Reported measurements

According to lab measurements, RhYb (CsCl type, Pm-3m, Z = 1, 298 K) has a unit cell volume of 37.49 Å³.

In the laboratory, Cd2P6O17 (P21/c, 50 atoms per cell, diffraction) shows a unit cell volume of 700.2 Å³.

According to lab measurements, HfPt (CsCl type, Pm-3m, 2 atoms per cell) has a unit cell volume of 38.01 Å³.

In the laboratory, Ca3Ir4Ge4 (I-43m, Z = 2, diffraction) shows a unit cell volume of 435.9 Å³.

In the laboratory, PbTiO3 (tetragonal, P4mm, Z = 1) shows a unit cell volume of 62.92 Å³.

In the laboratory, Y2O3 (D5_3 (bixbyite type), Ia-3, Z = 16, diffraction) shows a unit cell volume of 1198 Å³.

In the laboratory, TiBrO (Pmmn, 6 atoms per cell, diffraction) shows a unit cell volume of 112.6 Å³.

In the laboratory, Ga3Pu (α, Mg3Cd type, P63/mmc, 8 atoms per cell) shows a unit cell volume of 155.1 Å³.

In the laboratory, Cu2As (P4/nmm, Z = 2, diffraction) shows a unit cell volume of 85.26 Å³.

In the laboratory, LaOF (γ (tetragonal), P4/nmm, 6 atoms per cell, 723 K, powder X-ray diffraction) shows a unit cell volume of 99.59 Å³.

In the laboratory, RbCl (Fm-3m, 8 atoms per cell, diffraction) shows a unit cell volume of 285 Å³.

In the laboratory, Na2BeF4 (P21/c, 28 atoms per cell, diffraction) shows a unit cell volume of 350.1 Å³.

According to lab measurements, TlInSe2 (I4/mcm, Z = 4, diffraction) has a unit cell volume of 444.3 Å³.

According to lab measurements, Na3LiMo2H12O14 (R3c, hexagonal axes, 192 atoms per cell, diffraction) has a unit cell volume of 2059 Å³.

According to lab measurements, CaTeO3 (P43, 100 atoms per cell, 295 K, diffraction) has a unit cell volume of 1626 Å³.

According to lab measurements, ZrCl4 (P2/c, Z = 2, diffraction) has a unit cell volume of 278.2 Å³.

In the laboratory, BaSnO3 (perovskite, Pm-3m, Z = 1) shows a unit cell volume of 69.93 Å³.

According to lab measurements, K2CoP2H6O8 (C2/m, 38 atoms per cell, 295 K, diffraction) has a unit cell volume of 439.1 Å³.

According to lab measurements, BaBe2Si2O7 (Pna21, Z = 4, diffraction) has a unit cell volume of 499.1 Å³.

According to lab measurements, Eu(Sb3Os)4 (Im-3, Z = 2, single crystal, 296 K, single-crystal X-ray diffraction) has a unit cell volume of 811 Å³.

In the laboratory, C11H8IN3O (P-1, 48 atoms per cell, 298 K, diffraction) shows a unit cell volume of 552.5 Å³.

According to lab measurements, RbPb (I41/acd, 64 atoms per cell, 295 K, diffraction) has a unit cell volume of 2748 Å³.

In the laboratory, YB12 (UB12 type, Fm-3m, 52 atoms per cell) shows a unit cell volume of 422.4 Å³.

In the laboratory, CdI2 (P-3m1, 24 atoms per cell, diffraction) shows a unit cell volume of 851.3 Å³.

In the laboratory, Ca2ZnSi2O7 (P-421m, Z = 2, diffraction) shows a unit cell volume of 307.2 Å³.

In the laboratory, Bi2O3 (Pn-3m, 10 atoms per cell, diffraction) shows a unit cell volume of 161.9 Å³.

According to lab measurements, C10H10Br2HgN6O2 (P-1, 31 atoms per cell, 298 K, diffraction) has a unit cell volume of 377.4 Å³.

In the laboratory, FeAl2O4 (Fd-3m, 56 atoms per cell) shows a unit cell volume of 545.3 Å³.

According to lab measurements, EuIn4Au (Cmcm, 24 atoms per cell, 296 K, diffraction) has a unit cell volume of 592.7 Å³.

In the laboratory, Y4CdPd (F-43m, Z = 16, Guinier powder X-ray diffraction) shows a unit cell volume of 2592 Å³.

According to lab measurements, Sc4C3 (I-43d, Z = 4) has a unit cell volume of 374.3 Å³.

According to lab measurements, CH3O3N3 (P43212, 80 atoms per cell, 100 K, diffraction) has a unit cell volume of 765.6 Å³.